Formula	Space group	Case	Method	Result	lab value
Al4V2O11	P321	-	r²SCAN+rVV10	compression modulus 76 GPa	-
zircon-type LuPO₄	I4₁/amd, #141	under 6 GPa	PBEsol	volume change -3.486 %	-
TcVBr₆	P3̄1m, #162	-	r²SCAN+U+rVV10	max. atomic moment 2.30 μ_B; volume magnetization μ0M 0.00 T; FM stabilisation energy against the most favourable competing order -126 meV per magnetic atom	-
NbZrYN₃	R3m, #160	-	r²SCAN+rVV10	formation energy per atom -1.7 eV atom⁻¹	-
Al2AsP	Pmc21	-	HSEsol	calculated min. direct gap 2.38 eV; crystallographic density Dx 3.11 g/cc; formation energy ΔEcp relative to the most competing phases 8 meV per atom	-
B2 ZnY	-	ε_biax = +2% in the (001) plane	r²SCAN	ρph(300 K) in the ab plane 37.65 μΩ cm; phonon-limited electrical resistivity ρc at room temperature 52.37 μΩ cm; EPC constant λ 0.582; electron mean free path at room temperature 3.082 nm	unstrained ZnY (β' (ordered beta-brass type), Pm-3m): resistivity 30 μΩ cm (single crystal, 298 K, approximate value)
CoVAsTe	P3m1, #156	-	r²SCAN with spin-orbit coupling in second variation	orbital magnetic moment of the most magnetic atom (r2SCAN) -0.049 μ_B	-
Li4C2PN3	Amm2	-	PET-OMat-S (machine-learned potential)	highest Γ-point phonon frequency of the simulation cell 1982 cm^-1; excess enthalpy over a mechanical mixture of I4/mmm Li₂CN₂ and I4/mmm Li₂CP₂ 52.08 meV per atom	-
calcite CaCO₃	R3̄c, #167	-1.5% [0001] uniaxial strain	PET-OMAD-S (machine-learned potential)	V/N 12 Å^3/atom	unstrained CaCO3 (R-3c): volume 12.27 Å³/atom (diffraction)
PbBa₂O₃	Cm, #8	-	r²SCAN+rVV10	V/N 20 Å^3/atom	-
Rh₅Lu₄Ba	P4/mmm, #123	-	PBE	formation energy per atom -0.7 eV atom⁻¹	-
CuLi₂Sb	F4̄3m, #216	-1% [111] uniaxial strain	PET-OMat-S (machine-learned potential)	V/N 16 Å^3/atom	-
Cr₃K₂As₃	Amm2, #38	ISPIN = 1	r²SCAN	V/N 22 Å^3/atom	-
SnGaLi	P6₃mc, #186	-	r²SCAN	magnetization M 0.0 μB per atom	-
In₂Au₄K	I4/mcm, #140	-	PBE	magnetization M 0.0 μB per atom	-
Ni₂BaGe	P6₃/mmc, #194	temperature: 300	PET-OMAD, anharmonic (SCPH), on a structure that the potential relaxed and DFT didn't	MLIP-based SCPH lowest static phonon frequency of the superlattice at room temperature 20 cm^-1; static ω of the softest cell-doubling phonon (T = 300 K, SCPH, ML potential) 20 cm^-1; anharmonicity measure σ including zero-point motion at room temperature from SCPH with a machine-learned potential 0.24; F_vib(300 K, SCPH, MLIP) -39.8 meV per atom; lowest temperature of dynamical stability from SCPH with an MLIP 0.0 K	-
WMoCSi	P3m1	-	PBEsol	elastic constant C13 195.1 GPa; elastic constant C33 568.4 GPa; elastic constant C44 225.0 GPa; intraband plasma frequency ωp (isotropic average) 3.984 eV; intraband plasma energy for polarisation parallel to the basal plane 3.538 eV; ωp ∥ c 4.752 eV	-
CrLa₂O₂Cl₄	P1̄, #2	-	r²SCAN+U	crystallographic density Dx 4.24 g/cc; formation energy ΔEcp relative to the most competing phases 61 meV per atom	-
TiSiC₂	P3m1, #156	ε = +2% along [0001], all other strain components zero	GLLB-SC	calculated VBM–CBM gap 2.1 eV	-
BiSbTe₃	R3m, #160	-	r²SCAN+rVV10	crystallographic density Dx 6.98 g/cc; formation energy ΔEcp relative to the most competing phases 2 meV per atom; E_coh per atom 2.77 eV atom⁻¹	-
Si	-	under 2 GPa	r²SCAN+rVV10	V/N 20 Å^3/atom	Si (Fd-3m) at ambient pressure: volume 20.02 Å³/atom (298 K, diffraction)
AgNaO₂	C2/m, #12	-	r²SCAN	crystallographic density Dx 5.23 g/cc; E_coh per atom 3.20 eV atom⁻¹	-
CoThB₄	Cmmm, #65	-	r²SCAN	shear modulus G 154.7 GPa; modulus of elasticity 370 GPa	-
Na-doped SnS (10^19.8 cm⁻³) grown at 495 °C with an anion share of 1	-	-	r²SCAN	base-10 logarithm of the hole concentration per cm³ 20.10; log10 of the compensating charge density in cm⁻³ 13.79; base-10 logarithm of the equilibrium solubility in cm⁻³ 20.47; supersaturation (μ − μ_sat) -0.212 eV	-